Simulation summary

* Dy3BiGe3S12 in R3c, temperature: 300: Boltzmann equation in r2SCAN r2SCAN BTE lattice thermal conductivity at 300 K, averaged over x, y and z 0.43 W/m-K, κ_lat along the lowest-conductivity axis (T = 300 K, BTE, r²SCAN) 0.35 W/m-K, max-to-min anisotropy ratio of the phonon thermal conductivity at 300 K from r²SCAN BTE calculations 1.68, mean phonon Γ/ω (r2SCAN, 300 K) 4.3 %, relative coherence contribution to the lattice thermal conductivity at 300 K (r2SCAN) 52 %
* MgThI5Br in P1, non-spin-polarized: r2SCAN+U crystallographic density Dx 4.19 g/cc
* bcc V, uniaxially strained by +0.5% along [001]: DFT-PBEsol cell volume per atom 13.0 Å^3/atom; vs experiment: unstrained V (Im-3m): volume = 13.89 Å³/atom (diffraction)
* MnSb2Te4 in R-3m: DFT-r2SCAN formation energy from the elements -0.25 eV atom⁻¹